Computed values

Hf4FeN2 in Cmcm by DFT-r2SCAN -> maximum sphere-projected spin moment 1.31 Bohr magnetons
Cu3O2(SeO4) in Cmcm by r²SCAN+U -> maximum sphere-projected spin moment 0.66 Bohr magnetons, total energy of the lowest non-AM ordering minus that of the lowest AM ordering -26 meV per magnetic atom
LaMn2Al10 in Cmcm by DFT-r2SCAN -> maximum sphere-projected spin moment 2.64 Bohr magnetons, total energy of the lowest non-AM ordering minus that of the lowest AM ordering -49 meV per magnetic atom
CaMn2Sb2 in P-3m1 by r²SCAN+rVV10 -> maximum sphere-projected spin moment 4.22 Bohr magnetons [experimental value: ordered moment = 2.8 μB (trigonal CaAl2Si2-type, for Mn, neutron diffraction)]
Ca2CuO2F2 in I4/mmm by r²SCAN+U -> maximum sphere-projected spin moment 0.56 Bohr magnetons
Sr2CoMoO6 in P-1 by r²SCAN+U -> maximum sphere-projected spin moment 2.61 Bohr magnetons
NbCoIrZn in F-43m by DFT-r2SCAN -> maximum sphere-projected spin moment 1.59 Bohr magnetons
Ca2MnSb2 in Cmc21 by r²SCAN+rVV10 -> maximum sphere-projected spin moment 4.18 Bohr magnetons, total energy of the lowest non-AM ordering minus that of the lowest AM ordering -34 meV per magnetic atom